Measured properties

## TiPdGe (Pnma, 12 atoms per cell, X-ray diffraction)
Lab-measured results
volume of the unit cell: 185 Å³